According to DFT-r2SCAN, BaRhIrP₂ (space group I4̄m2, tetragonal) has a G of 55.9 GPa, a Young's modulus (Y) of 142 GPa, a Poisson coefficient of 0.27, a D_calc of 8.25 g cm⁻³, a bulk modulus of 98.5 GPa and a universal elastic anisotropy index of 1.2. At the r²SCAN+U level, FePdIrO₆ (space group P3̄1c, trigonal) shows a N(E_F) of 0.26 per eV per atom. At the DFT-r2SCAN level, ZrCuGaAl (space group Pmmm, orthorhombic) (remark: metallic, and in good metals electrons carry most of the heat) shows an electronic contribution to the thermal conductivity at 300 K (Wiedemann–Franz law) of 47 W/(m K), a K/G of 1.59, a longitudinal wave speed c_L of 5.85 km s⁻¹, a shear-wave speed c_s of 3.42 km s⁻¹, a mean sound velocity v_m of 3.80 km s⁻¹, a θ_D of 448 K and a minimum lattice thermal conductivity of 1.1 W/(m K). According to DFT-r2SCAN, La₂CoNi₃P₄ (space group P4̄m2, tetragonal) (remark: metallic, and in good metals electrons carry most of the heat) has a K/G of 1.64, a longitudinal wave speed c_L of 5.97 km s⁻¹, a shear-wave speed c_s of 3.46 km s⁻¹, a mean sound velocity v_m of 3.84 km s⁻¹, a θ_D of 459 K and a minimum lattice thermal conductivity of 1.2 W/(m K). According to HSE06+SOC, mobile holes (h⁺) in YScO₃ (space group P6₃/mmc, hexagonal) has a peak thermoelectric power factor per relaxation time at 300 K of 21 ×10¹⁰ W/(m K² s) and a peak thermoelectric power factor per relaxation time at 600 K of 52 ×10¹⁰ W/(m K² s). At the DFT-HSE06 level, Hg₂ZnSeTe₂ (space group P3m1, trigonal) (P = 4 GPa) shows a theoretical bandgap of 0.3 eV. According to r²SCAN+rVV10, NaLuCl₄ (space group Pbcn, orthorhombic) has a hull distance of 0.0 meV atom⁻¹, a cohesive energy (E_coh) of 4.30 eV atom⁻¹ and a D_calc of 3.61 g cm⁻³. According to DFT-r2SCAN, Rh₅Zn₂SnB₂ (space group P4/mbm, tetragonal) has a reflectivity at 450 nm of 47 %, a reflectivity at 550 nm of 50 %, a reflectivity at 633 nm of 52 % and a reflectivity at 650 nm of 52 %. At the DFT-r2SCAN level, cubic InN shows a mean on-site force constant Φ_ii of In of 230 N/m and a mean on-site force constant Φ_ii of N of 222 N/m. According to vdW-DF3-opt2, LaNb₂Ru₃ (space group P4/mmm, tetragonal) (+0.8% (100) biaxial strain) has a N(E) within ~0.2 eV of E_F of 0.694 states/eV per atom. At the DFT-r2SCAN level, La6Ir2O (space group P21/c) shows a N(E_F) of 0.74 per eV per atom. According to evGW0@r²SCAN, C₁₀H₁₀Br₄N₂Pt (space group C2/m, monoclinic) (in the C₁₀H₁₀Cl₄N₂Pt lattice) has a theoretical smallest direct gap of 2.792 eV. At the r²SCAN+rVV10 level, non-crystalline silicon magnesium oxynitride (Mg/(Si+Mg) = 0.29, N/(N+O) = 0.66) (remark: a learned potential made the glass) shows a material density of 2.95 g cm⁻³. At the DFT-HSE06 level, GeI2 (space group R-3m) shows a theoretical single-layer band gap of 2.80 eV. At the DFT-r2SCAN level, Ni₂CuIn₃ (space group Cmmm, orthorhombic) shows an E_f of -0.2 eV atom⁻¹. At the DFT-r2SCAN level, HgZnF₅ (space group C2/c, monoclinic) shows a Hg 5d partial density of states at the Fermi level per eV per Hg atom of 0.53, a Zn 3d partial density of states at the Fermi level per eV per Zn atom of 0.36 and a F 2p partial density of states at the Fermi level per eV per F atom of 0.31. According to r²SCAN+SOC, TlSrTeBr (space group R3m, rhombohedral) has a r²SCAN energy gap with spin-orbit interaction of 2.21 eV. According to DFT-r2SCAN, SrMnSn (space group P4/nmm, tetragonal) (T/K = 600) has a median free path of the heat carriers of 14 nm, a median heat-carrier speed of 2.0 km s⁻¹ and a median relaxation time of heat-carrying phonons of 6.8 ps. According to DFT-r2SCAN, La₁₀Sn₃Ge₃ (space group P6̄2m, hexagonal) has a mean net atomic charge of La from Bader analysis of 1.15 e, a mean net atomic charge of Sn from Bader analysis of -1.91 e and a mean net atomic charge of Ge from Bader analysis of -1.92 e. According to r²SCAN+rVV10, CuC5O2N2H3Br (space group Pmc21) (remark: the magnetic order is undecided) has a magnetization M of 0.1 μB/atom. When NaTaO3 (Pnma) is measured, the volume is 12.54 Å³/atom (diffraction). At the DFT (LDA) level, defect pyrochlore NaTaO₃ shows a mean atomic volume of 14 Å^3/atom. At the r²SCAN+U level, WP₄O₁₂ (space group C2/c, monoclinic) shows a W 5d orbital occupancy per atom of 3.5, a W 5d-band center vs. VBM (occupied states) of -3.94 eV, a P 3p orbital occupancy per atom of 1.0, a P 3p-band center vs. VBM (occupied states) of -6.96 eV, an O 2p orbital occupancy per atom of 4.8 and an O 2p-band center vs. VBM (occupied states) of -4.54 eV. According to DFT-r2SCAN, NdTeF (space group P4/nmm) (at 300 K) has a cubic anharmonic force as a percentage of the harmonic force at classical thermal displacements of 16, a % of heat-carrying phonon scattering from 4ph processes of 9 and a percentage of κ_lat carried by phonon coherences of 5. According to PET-OMAD-S (machine-learned potential), In₃AlAs₂Sb₂ (space group P3m1, trigonal) ([0001] axis strained uniaxially by +1%) has a lowest zone-centre optic mode frequency (negative when imaginary) of 29.26 cm-1.